First-principles data

Q: What does DFT-HSE06 give for Bi vacancy in Aurivillius-phase SrBi2Ta2O9 in Cmc21 (remark: further charges may be stable)?
A: The trap level E_t − E_v (2+/3+) is 0.02 eV, the trap depth E_c − E_t (2+/3+) is 3.75 eV, the trap level E_t − E_v (+/2+) is 1.05 eV, the trap depth E_c − E_t (+/2+) is 2.72 eV, the trap level E_t − E_v (3−/+) is 1.49 eV and the trap depth E_c − E_t (3−/+) is 2.28 eV.

Q: What does DFT-r2SCAN give for Hf3MnCo2 intermetallic in P4/mmm (remark: metallic, and in good metals electrons carry most of the heat)?
A: The Pugh's ductility index (B/G) is 2.00, the v_l is 4.59 km/s, the S-wave velocity V_S is 2.52 km/s, the average sound speed v_avg is 2.80 km/s, the Debye characteristic temperature is 333 K and the minimum lattice thermal conductivity κ_min is 0.85 W/mK.

Task: estimate the DFT-r2SCAN result for Mn hopping between interstitial positions in zincblende boron nitride (q = 0, unpaired electrons: 1) (remark: If the spin changes on the way, to 3 unpaired electrons, the barrier in r2SCAN could be as low as 1.60 eV; If the spin changes on the way, to 3 unpaired electrons, the barrier in HSE06 could be as low as 1.38 eV).
Answer: ΔE_m for 3D migration 1.93 eV

Q: What does DFT-r2SCAN give for Hf3Zr2Pt3 intermetallic in P63/mcm?
A: The 400–700 nm absorption cross section per volume of a sphere in water in the small-particle limit is 15 μm²/μm³ and the 700–1350 nm absorption cross section per volume of a sphere in water in the small-particle limit is 4.7 μm²/μm³.

Q: What does DFT-r2SCAN give for NiPt3Al intermetallic in Cmcm?
A: The 3d-projected local density of states at the Fermi level per eV per nickel atom is 1.02, the 5d-projected local density of states at the Fermi level per eV per platinum atom is 0.44 and the 3p-projected local density of states at the Fermi level per eV per aluminum atom is 0.15.

Task: estimate the DFT-r2SCAN result for Ti5Ge2Bi in I4/mcm.
Answer: formation energy -0.5 eV/atom

Task: estimate the r2SCAN+rVV10 result for Cs2CaTe2 in Ibam.
Answer: effective mass of electrons 0.32 m_0

Q: What does r2SCAN with HSE06 band edges give for Ge vacancy in BeGeP2 in I-42d (remark: further charges may be stable)?
A: The trap level E_t − E_v (+/2+) is 0.05 eV, the trap depth E_c − E_t (+/2+) is 1.56 eV, the trap level E_t − E_v (0/+) is 0.40 eV and the trap depth E_c − E_t (0/+) is 1.21 eV.

Task: estimate the DFT-r2SCAN result for FeRhAl2 intermetallic in P4/mmm.
Answer: electric field gradient (EFG) V_zz at iron nuclei 2.20 ×10²¹ V/m², EFG asymmetry (Fe) 0.00, electric field gradient (EFG) V_zz at rhodium nuclei -4.00 ×10²¹ V/m², EFG asymmetry (Rh) 0.00, electric field gradient (EFG) V_zz at aluminum nuclei -0.35 ×10²¹ V/m² and EFG asymmetry (Al) 0.75

Q: What does DFT-r2SCAN give for LiGaSe2O6 in I-42d?
A: The largest squared electromechanical coupling factor for thickness-shear vibration is 3.2 %, the maximum effective transverse piezoelectric coefficient e_31,f is 0.25 C/m2 and the maximum thin-film energy harvesting figure of merit is 1.0 GPa.

Experiment gives unstrained AuTi (Pm-3m) a volume of 17.23 Å³/atom (diffraction).
Task: estimate the r2SCAN-L result for B11 AuTi in P4/nmm (+0.8% uniaxial strain along [001]).
Answer: average volume per atom 17 Å³ per atom

Q: What does DFT-r2SCAN give for Cs3WH7 (cesium tungsten hydride) in Fmm2?
A: The hole effective mass along [010] is 12 m_0 and the hole mass parallel to the c-axis is 12 m_0.

Task: estimate the r2SCAN with HSE06 band edges result for the point defect Al_Mg in magnesium metasilicate ilmenite (in the growth that favours it most) (remark: further charges may be stable).
Answer: formation energy at the VBM for charge state +1 -3.81 eV and formation energy at the VBM for charge state -1 12.12 eV

Task: estimate the r2SCAN+rVV10 result for La6As3P2Se in C2/m.
Answer: spectral reflectance R(λ) at 450 nm 31 %, spectral reflectance R(λ) at 550 nm 31 %, spectral reflectance R(λ) at 633 nm 33 % and spectral reflectance R(λ) at 650 nm 33 %

Q: What does vdW-DF-cx give for lanthanum aluminate in Imma (remark: doubtful)?
A: The harmonic mean of the directional hole effective masses is 1.549 m_0.

Task: estimate the DFT-r2SCAN result for the (0 1 1) surface of Zr2Ga3 intermetallic in Fdd2.
Answer: surface energy 1.8 J m-2

Task: estimate the DFT-r2SCAN result for ZrCu3 intermetallic in Pmmn.
Answer: 4d-projected local density of states at the Fermi level per eV per zirconium atom 1.30 and 3d-projected local density of states at the Fermi level per eV per copper atom 0.12

Task: estimate the r2SCAN+rVV10 result for In2SiF8 in C2/m.
Answer: electric field gradient (EFG) V_zz at indium nuclei -25.4 ×10²¹ V/m², EFG asymmetry (In) 0.46, abs(C_Q) for In 474 MHz, highest zero-field quadrupole resonance frequency of the In nuclei 77.7 MHz, electric field gradient (EFG) V_zz at silicon nuclei 1.62 ×10²¹ V/m² and EFG asymmetry (Si) 0.84

Task: estimate the DFT-r2SCAN result for LaPt2Ag2 in I4/mmm.
Answer: average volume per atom 21 Å³ per atom

Q: What does DFT-r2SCAN give for Hf3ZnAl2 intermetallic in P4/mmm?
A: The mean Bader atomic volume of hafnium is 17.6 Å3, the mean Bader atomic volume of zinc is 18.6 Å3 and the mean Bader atomic volume of aluminum is 19.2 Å3.

Q: What does DFT-r2SCAN give for CaMnCuGe2 (calcium manganese copper germanide) in I-4m2?
A: The electronic DOS at the Fermi energy is 0.21 per eV per atom.

Q: What does DFT-r2SCAN give for Ti16C5N3 in Cm?
A: The 3d-projected local density of states at the Fermi level per eV per titanium atom is 0.86, the 2p-projected local density of states at the Fermi level per eV per carbon atom is 0.063 and the 2p-projected local density of states at the Fermi level per eV per nitrogen atom is 0.043.

Q: What does DFT-r2SCAN give for PdAu2Zn6 intermetallic in Immm?
A: The average volume per atom is 16 Å³ per atom.

Q: What does DFT-PBEsol give for LaPdZnSi2 (lanthanum palladium zinc silicide) in I-4m2?
A: The minimum optical phonon frequency ω_min at the Γ point (imaginary modes negative) is 91.31 cm^-1.

Q: What does r2SCAN shifted to the HSE06 gap give for Ra4CaCu2O9C in Amm2?
A: The refractive index n (λ → ∞) is 1.95, the electronic part of the relative permittivity (ε_el) is 3.81, the refractive index at 589 nm is 2.03, the Δn(λ → ∞) is 0.099, the birefringence Δn at 589 nm is 0.146 and the E_onset (direct absorption, α = 1/μm) is 2.32 eV.

Task: estimate the r2SCAN+U result for gillespite-type CrBaSi4O10.
Answer: Pugh's ductility index (B/G) 2.90, v_l 6.33 km/s, S-wave velocity V_S 3.08 km/s, average sound speed v_avg 3.46 km/s, Debye characteristic temperature 423 K and minimum lattice thermal conductivity κ_min 1.2 W/mK

Task: estimate the DFT-r2SCAN result for Ta4NbRh intermetallic in Cmmm.
Answer: real part of the relative permittivity at 633 nm -4.2 and ε″(633 nm) 34

Task: estimate the DFT-r2SCAN result for K3TcH8 (potassium technetium hydride) in I-42m.
Answer: average volume per atom 13 Å³ per atom

Task: estimate the DFT-r2SCAN result for CGe14Si in P3m1.
Answer: density 5.150 g/cm3, average nearest-neighbor distance ⟨d_NN⟩ 2.360 Å, a-axis lattice constant 3.911 Å, unit cell dimension c 25.73 Å and C-site bond length averaged over the 4 nearest neighbours 2.250 Å

Task: estimate the r2SCAN+rVV10 result for the point defect V_Cr^× in Ba5CrN5 (barium chromium nitride) in C2/m (Cr-rich).
Answer: unrelaxed formation energy E_f 12.47 eV

Task: estimate the DFT-r2SCAN result for Rb2TlTaSe4 (rubidium thallium tantalum selenide) in I-42m.
Answer: minimum optical phonon frequency ω_min at the Γ point (imaginary modes negative) 36.35 cm^-1, average high-frequency dielectric constant 4.617, direction-averaged n(0) 2.149 and birefringence Δn (n_e − n_o) 0.371

Q: What does r2SCAN+rVV10 give for K4HfTe4 in P42/nmc?
A: The electric field gradient (EFG) V_zz at potassium nuclei is 0.63 ×10²¹ V/m², the EFG asymmetry (K) is 0.93, the abs(C_Q) for K is 0.920 MHz, the highest zero-field quadrupole resonance frequency of the K nuclei is 0.522 MHz, the electric field gradient (EFG) V_zz at hafnium nuclei is 3.32 ×10²¹ V/m² and the EFG asymmetry (Hf) is 0.00.